First-principles data

r2SCAN+rVV10 predicts that KSmSeS (R3m) has a V/N of 28.1 Å^3/atom. r²SCAN predicts that Fe2CoRhP2 (Pmc21) has a V/N of 11.4 Å^3/atom. r²SCAN gives tetragonal Pd₂AgZn (P4/mmm) a V/N of 15.0 Å^3/atom. SOGGA predicts that LiHfPdGa (F-43m) has a V/N of 14.9 Å^3/atom. SOGGA gives cubic Rh₂ZnGe (Fm3̄m) a V/N of 13.2 Å^3/atom. r2SCAN+rVV10 predicts that tetragonal ZnBeSe₂ (I4̄2d) has a V/N of 19.6 Å^3/atom. HSE06 predicts that tetragonal Ni₇Al (I4/mmm) (under biaxial strain of +0.75% in the (100) plane) (remark: doubtful) has a V/N of 11.2 Å^3/atom. BEEF-vdW gives tetragonal Mg₂NbAg₃ (P4/mmm) a V/N of 18.5 Å^3/atom. In experiments on Mn (I-43m) at ambient pressure, the volume is 12.20 Å³/atom (diffraction). PBEsol gives rhombohedral Mn (manganese) (R3̄m) (at a pressure of 15 GPa) a V/N of 9.9 Å^3/atom. TPSS gives hexagonal SrAg₂Al₃ (P6/mmm) a V/N of 20.1 Å^3/atom. r²SCAN gives tetragonal Pd₅Sn₇ (I4mm) a V/N of 21.1 Å^3/atom. MACE-MPA-0 (machine-learned potential) gives monoclinic AuSbSe (C2/m) (at a pressure of 4 GPa) a V/N of 24.6 Å^3/atom. When BaLuCuFeO5 (P4mm) is measured, the volume is 12.58 Å³/atom (diffraction). r²SCAN predicts that tetragonal BaLuCuFeO₅ (P4mm) (remark: not the ground state) has a V/N of 12.7 Å^3/atom. r²SCAN gives Li3ScF6 (P-3c1) a V/N of 10.3 Å^3/atom. r2SCAN+rVV10 gives triclinic Zn₂Be₈PoTe₉ (P1) a V/N of 23.7 Å^3/atom. r2SCAN+rVV10 predicts that rhombohedral Ge₂Te₃ (R3̄) has a V/N of 33.6 Å^3/atom. rMS-RPBEl predicts that Ta3W5 (Im-3m) has a V/N of 16.4 Å^3/atom. r2SCAN+U predicts that a random alloy of Ni2Si0.75Fe0.25O4 (Fd-3m) has a V/N of 9.5 Å^3/atom. MS-B86bl predicts that cubic TiFe₄In (F4̄3m) (remark: doubtful) has a V/N of 13.4 Å^3/atom. r²SCAN gives monoclinic Ag₄Au₃In (C2/m) a V/N of 17.9 Å^3/atom. r2SCAN+rVV10 gives triclinic C₁₉H₁₃BrO₃S (P1̄) a V/N of 10.2 Å^3/atom. r²SCAN predicts that monoclinic Ba₂Pt₅Au (P2/m) has a V/N of 25.1 Å^3/atom. r²SCAN gives monoclinic Lu₂VMnC₃ (Cm) a V/N of 13.1 Å^3/atom. r²SCAN gives orthorhombic Rb₂CdOF₂ (Immm) a V/N of 20.1 Å^3/atom. PBEsol gives tetragonal Ba₂IrO₄ (P4/mmm) a V/N of 18.5 Å^3/atom. PBEsol predicts that tetragonal Fe₅Ir (P4/mmm) has a V/N of 11.5 Å^3/atom. r²SCAN predicts that RbBe(BF4)F2 (Pm) has a V/N of 16.9 Å^3/atom. r2SCAN+rVV10 predicts that tetragonal Ti₂ZnGe (P4/mmm) has a V/N of 15.0 Å^3/atom. r2SCAN+rVV10 gives In3P (R-3m) a V/N of 24.1 Å^3/atom. r²SCAN gives LiYAc2S5 (Cmc21) a V/N of 24.0 Å^3/atom. r²SCAN gives Y3MgGa (Cmcm) a V/N of 26.5 Å^3/atom. r²SCAN gives rhombohedral MgSc₂O (R3̄m) a V/N of 17.2 Å^3/atom.